First-principles data

At the revPBE level, Cu6Sn5 (No. 15) shows an orientation-averaged shear modulus G of 32.8 GPa, a polycrystalline Young's modulus E of 85.8 GPa, a ν (polycrystalline) of 0.307, an elastic stiffness c11 of 127 GPa, an elastic stiffness c12 of 51.4 GPa and an elastic stiffness c13 of 48.8 GPa. When it is measured, the shear modulus is 32.68 GPa (293 K, from Young's modulus and Poisson's ratio measured in compression), the Young's modulus is 112.3 GPa (η, monoclinic) and the Poisson's ratio is 0.31 (ultrasonic pulse-echo).
According to vdW-DF3-opt2, LiGaO2 (lithium gallium oxide) (No. 33) has an orientation-averaged shear modulus G of 47.3 GPa, a polycrystalline Young's modulus E of 121 GPa, a ν (polycrystalline) of 0.279, an elastic stiffness c11 of 171 GPa, an elastic stiffness c12 of 70.5 GPa and an elastic stiffness c13 of 53.7 GPa.
According to r2SCAN+D4, beta-HfB2O5 has an orientation-averaged shear modulus G of 150 GPa, a polycrystalline Young's modulus E of 373 GPa, a ν (polycrystalline) of 0.246, an elastic stiffness c11 of 426 GPa, an elastic stiffness c12 of 150 GPa and an elastic stiffness c13 of 115 GPa.
According to r2SCAN0, cubic elpasolite Cs2KMnF6 has an orientation-averaged shear modulus G of 19.4 GPa, a polycrystalline Young's modulus E of 50.1 GPa and a ν (polycrystalline) of 0.292.
According to optB88-vdW, B2 cesium iodide has an orientation-averaged shear modulus G of 8.72 GPa, a polycrystalline Young's modulus E of 21.7 GPa, a ν (polycrystalline) of 0.245, an elastic stiffness c11 of 26.5 GPa, an elastic stiffness c12 of 8.1 GPa and an elastic stiffness c13 of 8.1 GPa. Experiment gives it a shear modulus of 7.3 GPa (CsCl type), a Young's modulus of 18 GPa, a Poisson's ratio of 0.268 (CsCl structure, polycrystal, 298 K, Voigt-Reuss-Hill average of single-crystal constants, from single-crystal elastic constants), a C11 of 24.5 GPa (single crystal, 293 K, ultrasonic) and a C12 of 6.59 GPa (CsCl type, single crystal, 286 K).
According to revPBE+D3, C15 ZrMo2 (Fd-3m) has an orientation-averaged shear modulus G of 64.2 GPa, a polycrystalline Young's modulus E of 174 GPa, a ν (polycrystalline) of 0.358, an elastic stiffness c11 of 278 GPa, an elastic stiffness c12 of 168 GPa and an elastic stiffness c13 of 168 GPa. In experiments on it, the shear modulus is 66.1 GPa (longitudinal and transverse sound velocities).
At the optB86b-vdW level, Ba2YCu3O7 (Pmmm) shows an orientation-averaged shear modulus G of 60.7 GPa, a polycrystalline Young's modulus E of 157 GPa, a ν (polycrystalline) of 0.292, an elastic stiffness c11 of 229 GPa, an elastic stiffness c12 of 125 GPa and an elastic stiffness c13 of 71.3 GPa. In experiments on it, the shear modulus is 38.9 GPa (207 K, bulk YBCO with microcracks), the Young's modulus is 157.9 GPa (powder, 0 K, ultrasonic pulse-echo) and the Poisson's ratio is 0.21 (ceramic, oxygen content 7-x).
According to PBE+D3, L12 FeNi3 (No. 221) has an orientation-averaged shear modulus G of 107 GPa, a polycrystalline Young's modulus E of 274 GPa, a ν (polycrystalline) of 0.286, an elastic stiffness c11 of 302 GPa, an elastic stiffness c12 of 169 GPa and an elastic stiffness c13 of 169 GPa. In the lab, it shows a C11 of 246 GPa (298 K) and a C12 of 148 GPa (298 K).
At the r2SCAN0 level, hcp Y (P63/mmc) shows an orientation-averaged shear modulus G of 34.7 GPa, a polycrystalline Young's modulus E of 82.8 GPa, a ν (polycrystalline) of 0.194, an elastic stiffness c11 of 97.1 GPa, an elastic stiffness c12 of 32.6 GPa and an elastic stiffness c13 of 10.6 GPa. As measured, it has a shear modulus of 25.5 GPa (α), a Young's modulus of 64.1 GPa (275 K), a Poisson's ratio of 0.27 (α), a C11 of 77.9 GPa (295 K, measured values compiled by Hearmon), a C12 of 28.5 GPa (hcp, single crystal, 350 K) and a C13 of 21 GPa (hcp, single crystal, 300 K).
According to r2SCAN+D4, CrAs (chromium arsenide) (No. 62) has an orientation-averaged shear modulus G of 69.6 GPa, a polycrystalline Young's modulus E of 172 GPa, a ν (polycrystalline) of 0.233, an elastic stiffness c11 of 188 GPa, an elastic stiffness c12 of 74.1 GPa and an elastic stiffness c13 of 73.4 GPa.
At the rev-vdW-DF2 level, xenotime thulium orthophosphate shows an orientation-averaged shear modulus G of 71.7 GPa, a polycrystalline Young's modulus E of 187 GPa, a ν (polycrystalline) of 0.302, an elastic stiffness c11 of 299 GPa, an elastic stiffness c12 of 32.5 GPa and an elastic stiffness c13 of 101 GPa. Measurements on TmPO4 (I41/amd) find a Young's modulus of 162 GPa (polycrystal, 98% dense) and a Poisson's ratio of 0.303 (polycrystal, 98% dense).
According to vdW-DF-cx, gamma'-molybdenum monocarbide (No. 194) has an orientation-averaged shear modulus G of 145 GPa, a polycrystalline Young's modulus E of 381 GPa, a ν (polycrystalline) of 0.319, an elastic stiffness c11 of 531 GPa, an elastic stiffness c12 of 170 GPa and an elastic stiffness c13 of 327 GPa. In the lab, MoC (hexagonal) shows a Poisson's ratio of 0.204.